{"compound": "Mo2CrSi6", "space_group": "C222, No. 21", "method": "hybrid DFT (HSE06)", "calculated energy band gap [eV]": 0.57}
{"compound": "RbAg2FeV2O8", "space_group": "P-3, No. 147", "method": "r2SCAN+U", "calculated energy band gap [eV]": 2.16}
{"compound": "SnPt2SSe5", "space_group": "P3m1", "system": "-1.2% biaxial strain in the (0001) plane", "method": "HSE06+D3", "remark": "doubtful", "calculated energy band gap [eV]": 0.78}
{"compound": "TlKIn2O2", "space_group": "Cm, No. 8", "system": "under an applied pressure of 6 GPa", "method": "hybrid DFT (HSE06)", "calculated energy band gap [eV]": 0.00}
{"compound": "RbLaS2", "space_group": "R-3m, No. 166", "method": "sX-LDA", "calculated energy band gap [eV]": 2.89, "expt.": "RbLaS2 (R-3m): optical gap = 3.84 eV (at room temperature, from photoluminescence excitation spectra, on an Eu-doped single crystal)"}
{"compound": "KLiTlTaSe4", "space_group": "I222, No. 23", "method": "TM", "calculated energy band gap [eV]": 2.08}
{"compound": "LuScGe2", "space_group": "Pm", "method": "hybrid DFT (HSE06)", "calculated energy band gap [eV]": 0.00}
{"compound": "RhVTe4", "space_group": "Cm, No. 8", "method": "hybrid DFT (HSE06)", "calculated energy band gap [eV]": 0.00}
{"compound": "In3AlP3As", "space_group": "Amm2", "system": "+2.4% biaxial strain in the (010) plane, other dimensions held", "method": "hybrid DFT (HSE06)", "calculated energy band gap [eV]": 1.16}
{"compound": "Cs2Ca2P6O18·2H2O", "space_group": "P2_1/c, No. 14", "method": "DFT (r2SCAN)", "calculated energy band gap [eV]": 6.10}
{"compound": "Cu5MnSe4", "space_group": "Imma, No. 74", "method": "hybrid DFT (HSE06)", "calculated energy band gap [eV]": 0.00}
{"compound": "La3AuGa2", "space_group": "P4/mmm, No. 123", "system": "-2.25% biaxial strain parallel to (001)", "method": "hybrid DFT (HSE06)", "calculated energy band gap [eV]": 0.00}